DFT results

CeAuCd [P-62m] | r2SCAN meta-GGA | volume 24.6 Å3/atom; vs experiment: volume = 24.18 Å³/atom (diffraction)
AgAlS2 [P-4m2] | r2SCANh | volume 21.1 Å3/atom; vs experiment: AgAlS2 (P3m1): volume = 18.14 Å³/atom (diffraction)
Ca2LaAg3 [#123] | r2SCAN meta-GGA | volume 25.9 Å3/atom
MgIn2 [#63] | r2SCAN meta-GGA | volume 24.3 Å3/atom
InTi7Si8O28 [C2] | r2SCAN+U | volume 11.2 Å3/atom
Au6In2Sn [C2/m] | PET-MAD-S 1.6 (machine-learned potential) | volume 20.2 Å3/atom
CsYMgSe3 [Cmcm] | r2SCAN meta-GGA | volume 31.9 Å3/atom
Ti5Ge4 [#62] | r2SCAN meta-GGA | volume 16.0 Å3/atom
MgGa5 [#189] | DFT (PBEsol) | volume 18.1 Å3/atom
NiAu2AgIn [#156] | r2SCAN meta-GGA | volume 18.3 Å3/atom
PdSnF6 [#148], (0001) biaxial strain, ε = +1.5% | r2SCAN meta-GGA (remark: doubtful: two programs disagree under PBEsol) | volume 14.9 Å3/atom
KLuP2O7 (potassium lutetium pyrophosphate) [#14] | r2SCAN meta-GGA | volume 15.2 Å3/atom
Rh2Pt4In7Sn [#6], uniaxial strain ε = -0.8% along [100] | PET-MAD-S 1.6 (machine-learned potential) | volume 20.9 Å3/atom
vulcanite cupric telluride [#59] | vdW-DF-cx | volume 21.9 Å3/atom; vs experiment: volume = 22.45 Å³/atom (diffraction)
HfAgAu6 [#12] | r2SCAN meta-GGA | volume 17.8 Å3/atom
LaSb3S6 [#11] | r2SCAN+rVV10 | volume 25.6 Å3/atom
HfNbSi2N5 [R3m] | r2SCAN meta-GGA | volume 11.0 Å3/atom
Rb3LaCe2Te6 [#12] | r2SCAN+rVV10 | volume 40.0 Å3/atom
Mn2Ge [#139] | DFT (PBEsol) | volume 12.7 Å3/atom
Cs2UO2Cl4 (caesium uranyl chloride) [#12] | r2SCAN+rVV10 | volume 28.3 Å3/atom; vs experiment: volume = 28.39 Å³/atom (20 K, diffraction)
TeO2 (tellurium(IV) oxide) [#5] | r2SCAN+SOC | volume 15.9 Å3/atom; vs experiment: TeO2 (P41212): volume = 14.70 Å³/atom (diffraction)
La2GaAl2Sn [#38] | HSE06 hybrid DFT | volume 25.6 Å3/atom
Sr5Cu2Ga [I4/mcm] | r2SCAN meta-GGA | volume 33.5 Å3/atom
ordered Rb1.5KLi0.5As [#166] | DFT (PBEsol) | volume 33.5 Å3/atom